Li2Ba2LaP2 (R-3m)
functional: DFT (r2SCAN)
E_f: -0.96 eV/atom

Li2CrO3 (P6_122)
functional: r2SCAN+U
calculated bandgap energy: 2.05 eV

InP, +2% biaxial strain in the (111) plane
functional: GW (G0W0@PBE)
calculated bandgap energy: 0.94 eV
observed: unstrained InP (zincblende, F-43m): band gap = 1.34 eV (298 K, direct)

LiScIr2 (Fm-3m)
functional: DFT-PBE
atomic volume: 14.8 Å³/atom

hexagonal WC (P-6m2)
functional: DFT-PBE
DOS near EF (about ±0.2 eV): 0.144 states/eV per atom
orientationally averaged unscreened plasma frequency: 3.115 eV
intraband plasma frequency ωp (E ∥ ab): 3.135 eV
Drude plasma energy ħω_p along the c axis: 3.074 eV
bulk resistivity × MFP, directional mean: 27.04 10⁻¹⁶ Ω m²
ab-plane ρ × λ: 25.74 10⁻¹⁶ Ω m²

NaTa(BO3)2 (R-3)
functional: DFT (r2SCAN)
Debye average elastic wave velocity (vm): 2.96 km s⁻¹
fastest elastic wave speed in any crystal direction: 6.79 km s⁻¹
min. single-crystal sound speed (all directions): 1.84 km s⁻¹
characteristic acoustic impedance of the polycrystalline material: 24.7 MRayl
minimum lattice thermal conductivity at 300 K (Cahill model): 1.10 W/(m K)

CaMgCdN2 (P3m1)
functional: a fit to the RPA's screening (on r2SCAN's bands)
screening wavenumber: 1.33 Å⁻¹

Ag3VS4 (P-43m)
functional: DFT (r2SCAN)
crystal density: 3.90 g/cc
formation energy ΔEcp relative to the most competing phases: 2 meV per atom
cohesion energy: 3.60 eV/atom

Ho2RhSi3 (P63/mmc), (10-12) surface
functional: DFT (r2SCAN)
WF: 3.36 eV

InScAl2N4 (I-4)
functional: DFT-PBEsol
lowest zone-center optical phonon frequency (negative if imaginary): 185.1 cm^-1
ε∞ (isotropic average): 6.009
directionally averaged lattice thermal conductivity κL at 300 K: 36.83 W/(m K)
κL (⊥ c, 300 K): 38.14 W/(m K)
c-axis κ_lat at 300 K: 34.22 W/(m K)
average κL at 300 K (isotopically pure): 36.94 W/(m K)

PbGeTe2 (R3m)
functional: r2SCAN+rVV10
crystal density: 7.25 g/cc
cohesion energy: 3.26 eV/atom

K2BaSrAs2 (P2_1/m)
functional: DD-RSH-CAM with spin-orbit coupling
calculated bandgap energy: 2.19 eV

NaNO3 (Ccc2)
functional: DFT (r2SCAN)
crystal density: 1.47 g/cc
cohesion energy: 3.82 eV/atom
observed: NaNO3 (R-3c): density = 2.3 g/cm³ (298 K), cohesive energy = 1795.4 kJ/mol (enthalpy of atomisation at 298.15 K)

scheelite-type CaMoO4
functional: DFT (r2SCAN)
crystal density: 4.27 g/cc
cohesion energy: 5.93 eV/atom
observed: density = 4.256 g/cm³ (scheelite, 298 K, X-ray diffraction)

α-Ti
functional: DFT-PBE
DOS near EF (about ±0.2 eV): 1.083 states/eV per atom
average electron speed at the Fermi level: 2.522 10⁵ m/s
orientationally averaged unscreened plasma frequency: 3.813 eV
intraband plasma frequency ωp (E ∥ ab): 3.766 eV
Drude plasma energy ħω_p along the c axis: 3.905 eV
bulk resistivity × MFP, directional mean: 11.74 10⁻¹⁶ Ω m²
observed: plasma energy = 2.52 eV (Drude fit by eye to infrared optical constants)

BN (F-43m)
functional: DFT-PBEsol
bulk elastic modulus: 386 GPa
observed: bulk modulus = 369 GPa (cubic)

rutile MgF2, neutral point defect V(Mg), under +1.5% of biaxial strain in the (001) plane, 24-atom cell, Mg-rich
functional: PBE+D3
remark: doubtful: it includes the strain energy of another functional's geometry
ΔEf: 12.87 eV

Cs2MoCl4 (P4/mmm)
functional: hybrid DFT (HSE06)
largest site-resolved magnetic moment: 0.83 μB
magnetization: 0.00 T

breithauptite (NiSb), at 20 GPa
functional: DFT (r2SCAN)
ab-plane ρ × λ: 9.688 10⁻¹⁶ Ω m²
product of resistivity and electron mean free path along the c direction: 10.45 10⁻¹⁶ Ω m²

YFeSi (P4/nmm)
functional: DFT-PBE
magnetization M: 0.00 μ_B/atom

SnSe grown at 700 °C (anion share 0.7) with Na at a doping level of 10^19 cm⁻³
functional: VASP (PBEsol with hybrid band edges)
log₁₀ of the hole density in cm⁻³: 19.45
log10(compensating charge concentration [cm^-3]): 15.77
log10 of the solubility limit in cm⁻³: 20.34
chemical potential excess over saturation: -0.468 eV

LiSrBr3 (Cmcm)
functional: r2SCAN+rVV10
static dielectric constant κ: 13.1

HfCl2 (Fm-3m)
functional: DFT (r2SCAN)
DOS near EF (about ±0.2 eV): 1.319 states/eV per atom
average electron speed at the Fermi level: 1.946 10⁵ m/s
orientationally averaged unscreened plasma frequency: 2.963 eV
bulk resistivity × MFP, directional mean: 12.16 10⁻¹⁶ Ω m²

silicon (dopant: gallium, concentration: 10^19.85 atoms/cm³, growth temperature: 900 °C)
functional: our DFT code (r2SCAN)
log₁₀ of the hole density in cm⁻³: 19.85
log10 of the solubility limit in cm⁻³: 20.09
chemical potential excess over saturation: -0.111 eV